[experimental] K2PtF6 (P-3m1, Z = 1, 298 K, powder X-ray diffraction): conventional cell volume = 134 Å³
[experimental] TiNi3 (D0_24, P63/mmc, 16 atoms per cell, 74.77 at.% Ni): conventional cell volume = 188 Å³
[experimental] Ce33Fe13B18C34 (Im-3m, 196 atoms per cell, 150 K, diffraction): conventional cell volume = 2890 Å³
[experimental] Rb2NaMoF6 (Fm-3m, Z = 4, powder, X-ray diffraction): conventional cell volume = 643 Å³
[experimental] Cs2ZnBi2S5 (Pnma, 40 atoms per cell, 153 K, X-ray diffraction): conventional cell volume = 1180 Å³
[experimental] C6H13NO2 (P1, Z = 2, 150 K, diffraction): conventional cell volume = 355 Å³
[experimental] Ni3S4 (spinel, Fd-3m, 56 atoms per cell): conventional cell volume = 857 Å³
[experimental] KNaNdNbO5 (P4/nmm, Z = 2, 295 K, powder XRD): conventional cell volume = 271 Å³
[experimental] YbAl2Si2 (P-3m1, 5 atoms per cell, powder, X-ray diffraction): conventional cell volume = 103 Å³
[experimental] LiScF4 (I41/a, Z = 4, powder X-ray diffraction): conventional cell volume = 250 Å³
[experimental] Ca2FeCoO5 (Pbcm, Z = 8, 293 K, diffraction): conventional cell volume = 881 Å³
[experimental] CuReH4C4N2O4 (P21/c, Z = 4, 193 K, diffraction): conventional cell volume = 784 Å³
[experimental] NbAl3 (D0_22, I4/mmm, 8 atoms per cell): conventional cell volume = 127 Å³
[experimental] Si2N2O (Cmc21, 20 atoms per cell, diffraction): conventional cell volume = 235 Å³
[experimental] C3H15PN6S (P63, Z = 2, 100 K, diffraction): conventional cell volume = 512 Å³
[experimental] Au (face-centred cubic, Fm-3m, 4 atoms per cell, X-ray diffraction): conventional cell volume = 68 Å³
[experimental] YbAl2Ge2 (P-3m1, Z = 1, 293 K, diffraction): conventional cell volume = 107 Å³
[experimental] ZrRuAs (P-62m, 9 atoms per cell): conventional cell volume = 146 Å³
[experimental] Na2Se (fluorite, Fm-3m, 12 atoms per cell, X-ray diffraction): conventional cell volume = 316 Å³
[experimental] Ag2H10C5S2N4 (P2/c, Z = 2, 293 K, diffraction): conventional cell volume = 538 Å³
[experimental] K2Te3 (Pnma, 20 atoms per cell, diffraction): conventional cell volume = 766 Å³
[experimental] C7H4N (P21/c, Z = 4, 150 K, diffraction): conventional cell volume = 472 Å³
[experimental] ScPtAl (Pnma, Z = 4, single crystal, 295 K, single-crystal XRD): conventional cell volume = 208 Å³
[experimental] CsCo2Se2 (I4/mmm, Z = 2, single crystal, 10 K, single-crystal neutron diffraction on a triple-axis spectrometer): conventional cell volume = 228 Å³
[experimental] Rb2MoBr6 (cubic, Fm-3m, 36 atoms per cell): conventional cell volume = 1160 Å³
[experimental] MnS (α, NaCl type, Fm-3m, Z = 4): conventional cell volume = 143 Å³
[experimental] Hg5Br2O4 (Ibam, Z = 4, diffraction): conventional cell volume = 864 Å³
[experimental] CeS (NaCl type, Fm-3m, 8 atoms per cell, 298 K): conventional cell volume = 193 Å³
[experimental] C6H5ClNO3 (P-1, 32 atoms per cell, 90 K, diffraction): conventional cell volume = 319 Å³
[experimental] Cu2H3ClO3 (P21/c, 36 atoms per cell, 294 K, diffraction): conventional cell volume = 379 Å³
[experimental] Zn2TiO4 (β, cubic spinel, Fd-3m, Z = 8, prepared at 1500 C): conventional cell volume = 607 Å³
[experimental] VPt (P4/mmm, Z = 1, diffraction): conventional cell volume = 28 Å³